Crystal & Symmetry & System & Method & Remark & Result & measured \\
\hline
Ag2CdSiSe2S2 & C2 & - & DFT-r2SCAN & - & net moment 0.00 μB/atom & - \\
CaTcF6 & R-3 & - & PET-MAD-S 1.6 (machine-learned potential) & - & volume 18.3 Å³/atom & - \\
NiAl(110) on Mo2B(101) (CuAl2 structure) & - & - & r2SCAN+rVV10 & - & work of separation 3.79 J/m²; work of adhesion (at most twice the metal's surface energy) 3.79 J/m²; contact angle 26 degrees; spacing 1.59 Å & - \\
β-GaS & P63/mmc & electrons & HSE06+SOC & - & Seebeck coefficient at 300 K (doping 1e+18 per cm³) -617 μV/K; Seebeck coefficient at 300 K (doping 1e+19 per cm³) -419 μV/K; Seebeck coefficient at 300 K (doping 1e+20 per cm³) -225 μV/K; Seebeck coefficient at 300 K (doping 1e+21 per cm³) -56 μV/K & - \\
monoclinic aluminum orthoniobate & - & tin incorporated on the niobium sublattice, with 25% tin & mBJ & - & net spin moment of the cell 1 μB; largest spin moment on one atom 0.777 μB & - \\
monoclinic GaTaO$_4$ (gallium orthotantalate) & C2/m, monoclinic & electron transport & r2SCAN+SOC & - & highest power factor over relaxation time (300 K) 15 ×10¹⁰ W/(m K² s); highest power factor over relaxation time (600 K) 32 ×10¹⁰ W/(m K² s); highest power factor over relaxation time (900 K) 38 ×10¹⁰ W/(m K² s) & - \\
orthorhombic SrTaO$_2$N (strontium tantalum oxynitride) & Pmn2$_1$, orthorhombic & - & DFT-HSE06 & - & calculated least direct gap 2.16 eV; calculated band gap with spin-orbit coupling 2.10 eV; calculated least direct gap with spin-orbit coupling 2.10 eV & SrTaO2N (I4/mcm): optical gap 2.1 eV (powder, diffuse reflectance onset); SrTaO2N (tetragonal perovskite, I4/mcm): band gap 2.1 eV (powder, diffuse reflectance) \\
tetragonal Al1 Co2 Ge1 & P4/mmm, tetragonal & - & r2SCAN+SOC & - & orbital moments (spins along a, Co) 0.020 μB & - \\
CaNi2O4 & P2/c & - & r2SCAN+U & - & bulk over shear modulus 2.37; longitudinal sound speed 6.78 km/s; transverse sound speed 3.52 km/s; mean sound speed 3.94 km/s; Debye temperature 525 K; minimum lattice thermal conductivity 1.5 W/(m K) & - \\
hexagonal Ba1 Cu1 Si1 & P-6m2, hexagonal & - & DFT-HSE06 & - & density of states within about 0.2 eV of the Fermi level 0.387 states/eV per atom; mean Fermi velocity 6.561 10⁵ m/s & - \\
orthorhombic As1 O1 Si1 U1 & Pmmn, orthorhombic & - & DFT-r2SCAN & - & states at the Fermi level 0.30 per eV per atom & - \\
vysotskite (palladium monosulfide) & P4$_2$/m, tetragonal & - & DFT-r2SCAN & - & calculated band gap 0.17 eV & band gap 1.6 eV \\
Ca$_4$Ir$_{0.25}$Pd$_{0.75}$O$_6$ & R-3c, rhombohedral & random solid solution & DFT-HSE06 & - & calculated band gap 1.62 eV & - \\
trigonal B2 Ca1 O6 Te1 & P-31c, trigonal & - & DFT-r2SCAN & - & energy of formation -2.26 eV/atom & - \\
tetragonal Au2 Sb1 Sn1 & P4/mmm, tetragonal & - & DFT-r2SCAN & - & width of hyperbolic range 0.00 eV; mean interband ε2 from 800 to 2500 nm 31 & - \\
delta-uranic oxide & - & antimony incorporated on the uranium sublattice, in equilibrium with the host's decomposition products & r2SCAN with HSE06 band edges & The perfect crystal gains by a distortion that a defect or a carrier set off in another calculation, so it is probably unstable at 0 K, and these numbers are for the undistorted form & formation energy with Fermi level at valence band top (charge -1) 2.86 eV & - \\